First-principles data

crystal	symmetry	case	functional	remark	result	observed
SrB₂O₄ (strontium metaborate)	Pbcn, no. 60	at T = 300 K	r2SCAN meta-GGA	-	phonon frequency below which 90% of the heat is carried 780 cm-1	-
RuS₂O₈	C2/m, no. 12	-	r²SCAN+rVV10	-	ΔH_f -1.21 eV atom⁻¹	-
Ba2GaMoO6	I4/mmm	-	r²SCAN+U shifted to the HSE06 gap	-	refractive index in the long-wavelength limit 2.25; ε_∞ 5.05; index of refraction at 589 nm 2.34; zero-frequency electronic birefringence Δn(0) 0.098; birefringence Δn at 589 nm 0.113; energy at which direct absorption first reaches 1 per micrometre 3.21 eV	-
CaBaLiRbH₆	R3, no. 146	-	r2SCAN meta-GGA	-	ΔH_f -0.49 eV atom⁻¹	-
AuAgTa₃	Fmm2, no. 42	ordered I4mm structure	r2SCAN meta-GGA	-	unit cell dimension a 4.766 angstrom; b-axis lattice constant 4.768 angstrom; lattice parameter c 15.42 angstrom; theoretical density 16.07 g cm⁻³; average nearest-neighbor distance ⟨d_NN⟩ 2.827 angstrom	-
Cu₂ZnSiS₄ (copper zinc silicon sulfide)	Pmn2₁, no. 31	at T = 300 K	r2SCAN meta-GGA	-	phonon frequency below which 50% of the heat is carried 40 cm-1; phonon frequency below which 90% of the heat is carried 63 cm-1	-
MgCN₂ (magnesium cyanamide)	P6₃/mmc, no. 194	-	r²SCAN + spin-orbit coupling	-	bandgap (r2SCAN, SOC included) 4.17 eV	-
BaZr4(PO4)6	R-3	O vacancy, site 18f at -0.02 0.18 0.8	r²SCAN with HSE06 band edges	-	zero-phonon line energy E_ZPL for capture of an electron by the defect with charge +2 3.51 eV; classical nonradiative multiphonon (NMP) barrier for electron capture in charge state +2 0.03 eV	-
hcp Ni	P63/mmc	-	r2SCAN meta-GGA	metallic, and in good metals electrons carry most of the heat	κ_e at 300 K (Wiedemann–Franz, PBEsol) 310 W/(m K); ratio of bulk to shear moduli (K/G) 2.35; longitudinal sound velocity v_L 6.03 km s⁻¹; shear sound velocity 3.15 km s⁻¹; v_m 3.52 km s⁻¹; Debye temperature (Θ_D) 478 K; κ_L,min 1.4 W/(m K)	Ni (Fm-3m): longitudinal speed of sound = 5600 m/s (298 K), transverse speed of sound = 2929 m/s (293 K, unmagnetised, soft), mean speed of sound = 3.367 km/s (Debye average of CRC Handbook measured speeds), Debye temperature = 440 K (calorimetric)
Ca2Fe3Si4	Cmcm	-	r2SCAN meta-GGA	-	shear modulus of elasticity 59 GPa; Young's modulus 146 GPa	-
RhSmGe₃(100) surface	I4mm, no. 107	-	r2SCAN meta-GGA	-	γ_surf 0.99 J/m2	-
GaAsO₄ (gallium orthoarsenate)	C222₁, no. 20	-	r2SCAN meta-GGA	-	volume per atom 14.8 Å^3/atom	GaAsO4 (P3121): volume = 13.63 Å³/atom (293 K, diffraction)
MgAuCaSi₂	I4̄m2, no. 119	-	PET-MAD-S 1.6 (machine-learned potential)	-	polycrystalline shear modulus in the Voigt-Reuss-Hill approximation 42.55 GPa; Hill-averaged Young's modulus 107.2 GPa; c11 128.9 GPa; c12 33.55 GPa; c13 49.98 GPa; c33 152.5 GPa	-
Ni₉Mg₃GeC₂	P3̄m1, no. 164	-	r2SCAN meta-GGA	-	colour parameter L* 79; a* 0.00; color parameter b* 13; CIE 1976 a,b chroma 13	-
SnZrTe₄	Cmc2₁, no. 36	-	r²SCAN + spin-orbit coupling	The undoped crystal's own electrons and holes change the coefficient by 10 μV/K or more up to 10¹⁹ per cm³ at 600 K and up to 10²⁰ at 900 K, and the second set's often at heavier doping and lower temperature too. Those values hang on the gap, and on giving electrons and holes the same relaxation time. r2SCAN usually makes a gap too narrow. HSE06 gives these bands a gap of 0.50 eV	thermoelectric power of the undoped crystal at 300 K with density-of-states scattering 308 μV K⁻¹; thermoelectric power of the undoped crystal at 600 K with density-of-states scattering 182 μV K⁻¹; thermoelectric power of the undoped crystal at 900 K with density-of-states scattering 137 μV K⁻¹	-
PuBrCl	P3m1, no. 156	-	r²SCAN+rVV10	-	absorptive part of the interband relative permittivity at 0.5 eV 13; absorptive part of the interband relative permittivity at 0.75 eV 31; absorptive part of the interband relative permittivity at 1 eV 8.9; absorptive part of the interband relative permittivity at 1.25 eV 5.4; absorptive part of the interband relative permittivity at 1.5 eV 3.9; absorptive part of the interband relative permittivity at 2 eV 1.7	-